DFT results

magnesium zirconium nitride (MgZrN2) in R-3m, No. 166 by PBEsol → calculated E_gap 1.0 eV
HfSn3SSe7 in P3m1 by HSE06+D3 → calculated E_gap 1.2 eV
Tm2S3 in Ia-3 by HSE06 (remark: 4f levels left out) → calculated E_gap 3.2 eV; vs expt.: Tm2S3 (cubic): band gap 2.43 eV
potassium mercury tin selenide (K2HgSnSe4) in I-42m, No. 121 by HSE06 → calculated E_gap 2.4 eV; vs expt.: K2HgSnSe4 (tetragonal): band gap 2.01 eV
Cs2H4AsP in Imm2 by LDA → calculated E_gap 1.4 eV
Nb4TiCN4 in P-6m2, No. 187 by HSE06 → calculated E_gap 0.0 eV
rubidium strontium niobium phosphide (Rb5SrNbP4) in Cc, No. 9 by HSE06 → calculated E_gap 1.6 eV
magnesium nickel iron oxide (Mg6NiFeO8) in Pmmm, No. 47 by HSE06 → calculated E_gap 3.2 eV
Ta-V-Ir compound TaVIr10 in C2/m, No. 12 by LAK → calculated E_gap 0.0 eV
Rb2Be3S4 in Ibam by HSE06 → calculated E_gap 4.3 eV
Co-Al compound Co3Al in Fm-3m, No. 225 by HSE06 → calculated E_gap 0.0 eV
magnesium oxide in F-43m, No. 216 by PBEsol → calculated E_gap 3.5 eV; vs expt.: MgO (phase not stated): band gap 7.8 eV (bulk value, approximate)
KGaP2S7 in C2, No. 5 by r²SCAN → calculated E_gap 2.4 eV
tin zinc telluride (SnZnTe2) in R3m, No. 160 by r2SCAN0 → calculated E_gap 0.9 eV
NdMnPO in P4/nmm by r²SCAN (remark: 4f levels left out) → calculated E_gap 0.8 eV
RbCu2VS4 in Ama2 by HSEsol → calculated E_gap 2.2 eV; vs expt.: band gap 1.45 eV (optical measurement)
lanthanum bismuth plutonium oxide (LaBiPuO2) in I4mm, No. 107 by HSE06 → calculated E_gap 0.0 eV
Ba2PrRuO6 in P4/mmm, P4/mmm order with 67% unlike pairs by mBEEF → calculated E_gap 0.0 eV
cesium terbium oxide (CsTbO2) in P63/mmc, No. 194 by HSE06 (remark: 4f levels left out) → calculated E_gap 4.2 eV
cadmium manganese titanium oxide (CdMn2TiO6) in R3, No. 146, using the CdMn2SnO6 cell parameters by evGW@r2SCAN → calculated E_gap 3.1 eV
Cs4Sr4AsPBi2 in I4mm by r²SCAN → calculated E_gap 1.4 eV
AtIBr2 in Cmc21, No. 36 by HISS+SOC → calculated E_gap 1.7 eV
CsPbI2Br in Pnma, No. 62 by B3LYP → calculated E_gap 3.0 eV
tetragonal scheelite bismuth vanadate, structure relaxed at the r²SCAN level by an optimally tuned hybrid with spin-orbit coupling → calculated E_gap 3.2 eV
sodium rhodium titanium sulfide (Na3RhTi2S6) in C2/m, No. 12 by HSE06 → calculated E_gap 1.0 eV
rubidium strontium neptunium oxide (Rb3Sr2NpO6) in C2/m, No. 12 by HSE06 → calculated E_gap 3.0 eV
lanthanum iron chloride (La6FeCl11) in C2/m, No. 12 by HSE06 → calculated E_gap 0.8 eV
C6H4KN3O3S in P212121 by HSE06 → calculated E_gap 4.4 eV
Sc-Rh-Sn compound Sc8RhSn2 in Immm, No. 71 by r²SCAN → calculated E_gap 0.0 eV